First-principles data

Q: What does GGA-PBEsol give for VMo4 (space group No. 166)?
A: The volume per atom is 14.8 Å³/atom.

Q: What does r²SCAN+rVV10 give for Na2Sn2O3 (space group No. 199)?
A: The volume per atom is 16.1 Å³/atom.

Task: estimate the r²SCAN+rVV10 result for BaPtBr4 (space group I-4m2).
Answer: volume per atom 35.9 Å³/atom

Task: estimate the r²SCAN result for ScPdGa5 (space group No. 123).
Answer: volume per atom 17.2 Å³/atom

Task: estimate the r²SCAN+rVV10 result for ZrGeTeSe3 (space group No. 36).
Answer: volume per atom 25.9 Å³/atom

Task: estimate the rigid-ion Morse (force field) result for CaO (space group F-43m).
Answer: volume per atom 18.6 Å³/atom
Experimentally, CaO (Fm-3m) has a volume of 13.92 Å³/atom (298 K, diffraction).

Task: estimate the PET-OMat-S (machine-learned potential) result for MnCoTe (space group No. 216).
Answer: volume per atom 16.9 Å³/atom

Q: What does r²SCAN give for Yb3Cu6Sn5 (space group No. 71)?
A: The volume per atom is 19.3 Å³/atom.
Experimentally, Yb3Cu6Sn5 (Immm) has a volume of 19.66 Å³/atom (diffraction).

Q: What does r²SCAN give for Os2IrB6 (space group No. 63)?
A: The volume per atom is 9.2 Å³/atom.

Task: estimate the r²SCAN+rVV10 result for C10H13Cl2N3O4 (space group P-1).
Answer: volume per atom 9.6 Å³/atom

Task: estimate the r²SCAN+D3(BJ) result for TiVMoSnS8 (space group No. 10).
Answer: volume per atom 19.6 Å³/atom

Task: estimate the r²SCAN+rVV10 result for CsPmTiSe4 (space group No. 11).
Answer: volume per atom 31.7 Å³/atom

Q: What does r²SCAN give for V15IrB16 (space group No. 25)?
A: The volume per atom is 9.0 Å³/atom.

Q: What does r²SCAN+D3(BJ) give for iodine(V) fluoride (IF5) (space group No. 36) (remark: doubtful: two programs disagree under rev-vdW-DF2)?
A: The volume per atom is 15.6 Å³/atom.
In experiments on IF5 (C2/c), the volume is 15.91 Å³/atom (diffraction).

Q: What does r²SCAN give for ThGeN (space group No. 11)?
A: The volume per atom is 20.4 Å³/atom.

Q: What does r²SCAN give for VPd12Sb3 (space group No. 123)?
A: The volume per atom is 15.9 Å³/atom.

Task: estimate the MACE-MPA-0 (machine-learned potential) result for ZrIrCoAl (space group No. 216) (ε_biax = +2.4% in the (001) plane).
Answer: volume per atom 15.4 Å³/atom

Task: estimate the r²SCAN result for TiTa2Al (space group No. 123).
Answer: volume per atom 17.1 Å³/atom

Q: What does r²SCAN give for MgB9N (space group No. 166)?
A: The volume per atom is 7.9 Å³/atom.
When it is measured, the volume is 7.96 Å³/atom (293 K, diffraction).

Task: estimate the r²SCAN+rVV10 result for Ba2Sn2As2P (space group C2/m).
Answer: volume per atom 29.4 Å³/atom

Task: estimate the r²SCAN result for CaWO4 (space group P2/c) (+1.6% biaxial strain in the (100) plane).
Answer: volume per atom 13.0 Å³/atom
In experiments on unstrained CaWO4 (I41/a), the volume is 13.04 Å³/atom (298 K, diffraction).

Q: What does r²SCAN+U give for Gd3CuO6 (space group No. 2)?
A: The volume per atom is 13.4 Å³/atom.

Q: What does optB88-vdW give for tantalum(IV) selenide (TaSe2) (space group No. 42) (ε_biax = +1% in the (010) plane)?
A: The volume per atom is 23.6 Å³/atom.
Measurements on unstrained TaSe2 (P63/mmc) find a volume of 21.58 Å³/atom (diffraction).

Q: What does r²SCAN+rVV10 give for HgSnI2 (space group No. 160)?
A: The volume per atom is 40.1 Å³/atom.

Q: What does r²SCAN+rVV10 give for Sc12Os3Br16 (space group No. 2)?
A: The volume per atom is 27.8 Å³/atom.

Task: estimate the optB86b-vdW result for LiHf3Te6 (space group No. 164).
Answer: volume per atom 27.6 Å³/atom

Task: estimate the r²SCAN+rVV10 result for HfSeTe (space group P3m1) (+1% biaxial strain in the (0001) plane).
Answer: volume per atom 28.5 Å³/atom

Q: What does HSE03 give for Ti4Co7Ni (space group No. 10) (at p = 5 GPa)?
A: The volume per atom is 11.5 Å³/atom.

Q: What does r²SCAN+rVV10 give for RbGaSn2F8 (space group No. 2)?
A: The volume per atom is 15.9 Å³/atom.

Task: estimate the r²SCAN result for TaNi7P2 (space group No. 139).
Answer: volume per atom 11.9 Å³/atom

Task: estimate the r²SCAN result for Cs4Cu3AgPo4 (space group I-42m).
Answer: volume per atom 35.7 Å³/atom

Q: What does r²SCAN give for Mg3Mn2Ti5N10 (space group No. 11)?
A: The volume per atom is 9.6 Å³/atom.